Computed values

[PBEsol+DMFT at 600 K with a fixed double counting, paramagnetic] CoPd5Pb2Bi2Se4 (C2), double counting: fixed, bands: pbesol, kelvin: 600: DMFT-calculated electronic gap of the paramagnet = 0.0 eV, m*/m_band (DMFT) = 1.40, DMFT Sommerfeld coefficient Cel/T per formula unit = 14.5 mJ/(mol K²), DMFT long-time local moment along one axis in the paramagnetic state, maximum over sites = 0.52 Bohr magnetons, largest equal-time local moment ⟨m_z²⟩^(1/2) from dynamical mean-field theory (DMFT) = 1.45 Bohr magnetons
[DFT (r2SCAN)] ZrCuIn (Cmcm): elastic modulus c44 = 52.8 GPa, elastic modulus c55 = 58.4 GPa, elastic modulus c66 = 74.8 GPa
[DFT (r2SCAN)] Hf4SnC2Sb (P-6m2): (ρλ)_max (worst transport axis) = 35.3 ×10⁻¹⁶ Ω m²
[DFT (r2SCAN)] Ba5Pd2Au (I4/mcm): intraband plasma frequency = 1.79 eV, root-mean-square Fermi velocity = 2.74 ×10⁵ m/s, λ × ρ0 = 45.2 ×10⁻¹⁶ Ω m², ħω_p,min = 1.56 eV, Drude plasma energy (maximum over directions) = 2.17 eV, resistivity scaling figure of merit ρλ for the best axis = 30.4 ×10⁻¹⁶ Ω m²
[r²SCAN+rVV10 shifted to the HSE06 gap] Nb2Se9 (P-1): refractive index at 589 nm in a direction 21° from the b axis = 3.18, index of refraction at 589 nm for light polarized 32° from the c-axis = 3.31, refractive index at 589 nm in a direction 7° from the a axis = 4.45
[MS2] Na2ZnGe2S6 (Cc): average volume per atom = 23 A^3/atom; vs measured: volume 22.68 Å³/atom (293 K, diffraction)
[B1WC] ordered Cs0.5Na0.5MgSb0.25As0.75 (I4mm), -2.4% biaxial strain in the (001) plane: theoretical VBM–CBM gap = 1.5 eV
[DFT (r2SCAN)] La3AsPSe (C2/c): calculated density = 5.804 g/cm^3, mean nearest-neighbour distance = 3.022 Å, unit-cell edge length a = 7.494 Å, b lattice parameter = 13.01 Å, cell length c = 7.487 Å, conventional unit-cell parameter β = 109.5 deg
[DFT (r2SCAN)] SrLa2Pt9 (R-3m): theoretical Eg (with SOC) = 0.00 eV
[DFT (r2SCAN)] YAu4Zn3 (R-3m): shear modulus μ = 28.1 GPa, Young's modulus = 77.7 GPa, Poisson's ratio ν = 0.38, calculated density = 12.4 g/cm^3, bulk modulus = 106 GPa, universal elastic anisotropy (AU) = 1.9
[r²SCAN+rVV10] Sr6Sn2ON (Fm-3m): shear modulus μ = 32.8 GPa, Young's modulus = 80.6 GPa, Poisson's ratio ν = 0.23, calculated density = 4.79 g/cm^3, bulk modulus = 49.3 GPa, universal elastic anisotropy (AU) = 0.21
[DFT (r2SCAN)] KAuF6 (R-3m): effective mass of electrons = 3.70 m_0
[DFT (PBEsol)] ZrAu3 (Pmmn): average volume per atom = 18 A^3/atom
[DFT (r2SCAN)] La4Pd10In21 (C2/m): small-sphere absorption in water over the 400–700 nm range = 16 μm²/μm³, small-sphere absorption in water over the 700–1350 nm range = 4.4 μm²/μm³
[HSE06+SOC] orthorhombic ZnSiN2 (Pna21), electrons: Seebeck coefficient at 300 K and a carrier concentration of 1e+18 cm⁻³ = -358 μV/K, Seebeck coefficient at 300 K and a carrier concentration of 1e+19 cm⁻³ = -172 μV/K, Seebeck coefficient at 300 K and a carrier concentration of 1e+20 cm⁻³ = -49 μV/K
[DFT (r2SCAN)] dhcp Pd (P63/mmc): bulk elastic modulus = 184 GPa; vs measured: Pd (fcc, Fm-3m): bulk modulus 184 GPa
[DFT (PBEsol)] CsRbCdNiF6 (F-43m), spins alternating (001) planes: average volume per atom = 15 A^3/atom
[DFT (r2SCAN)] TbTiSi (P4/nmm): unscreened plasma energy of the conduction electrons = 2.42 eV, minimum Drude plasma frequency over polarization directions = 0.41 eV, lowest-energy plasmon = 15.42 eV, αs (opaque sample) = 52 %, light transmittance τv of a 10 nm layer = 24 %, width of the photon-energy range with hyperbolic dispersion = 0.00 eV
[DFT (r2SCAN)] Hf2NiCu3AlGa (P3m1), +1.5% biaxial strain in the (0001) plane: unit-cell edge length a = 4.201 Å, cell length c = 15.67 Å, calculated density = 9.749 g/cm^3, mean nearest-neighbour distance = 2.531 Å, shortest bond length from Ga to its first coordination sphere = 2.493 Å, first-shell Ga bond distance (max.) = 2.556 Å
[hybrid DFT (HSE06)] C10H14 (P21/c): theoretical Eg (direct) = 4.88 eV, theoretical Eg (with SOC) = 4.88 eV
[r²SCAN+rVV10] KPbP (P63mc): energy above the hull (EAH) = 5 meV atom⁻¹, cohesive energy = 2.92 eV atom⁻¹, calculated density = 5.02 g/cm^3, formation energy with SOC = -0.374 eV atom⁻¹
[r²SCAN+SOC] VRhIrPt (Pmmm): spin magnetisation = 0.12 T
[DFT (PBEsol)] AlBAs2 (P-4m2), -2% biaxial strain in the (100) plane (remark: without LO-TO splitting): highest-frequency Γ mode without LO–TO splitting = 633 1/cm
[DFT (LDA)] CsRbNaAs (P63mc), at 1 GPa (remark: doubtful: the gap is so narrow that the bands may be inverted): direction-averaged hole mass mh (harmonic mean) = 0.980 m_0
[r²SCAN+rVV10] Rb2PoCl4 (I4/mmm): effective hole mass parallel to the ab plane = 3.6 m_0, effective mass of holes in the c direction = 2.1 m_0
[hybrid DFT (HSE06)] RbAgBr6 (P-1): theoretical Eg (direct) = 2.08 eV, theoretical Eg (with SOC) = 2.05 eV
[PBEsol+SOC] indium(III) antimonide-IV (Cmcm): energy below which phonons contribute half of the electrical resistivity at 77 K = 6.9 meV
[hybrid DFT (HSE06)] MnOF (Pm): theoretical bandgap Eg for a single spin orientation = 3.02 eV
[DFT (r2SCAN)] EuGe(BO3)2 (R-3): energy above the hull (EAH) = 46 meV atom⁻¹, cohesive energy = 6.10 eV atom⁻¹, calculated density = 5.26 g/cm^3
[hybrid DFT (HSE06)] 2H-molybdenum disulphide, nearest-neighbor V_Mo–Nb_Mo pair: (0/−) thermodynamic transition level above the valence band edge = 0.13 eV, (0/−) thermodynamic transition level below the conduction band edge = 1.31 eV
[r²SCAN+rVV10] LiTl3Pa2Se6 (C2/m): Bader partial charge averaged over Li sites = 0.91 e, Bader partial charge averaged over Tl sites = 0.56 e, Bader partial charge averaged over Pa sites = 2.07 e, Bader partial charge averaged over Se sites = -1.12 e
[DFT (r2SCAN)] chalcopyrite ZnSnP2 (I-42d), at 300 K: third-order force as a percentage of the second-order force for classical thermal displacements = 17, percentage share of four-phonon interactions in the scattering of heat-conducting phonons = 14, percentage of lattice thermal conductivity from wave-like tunnelling = 0.00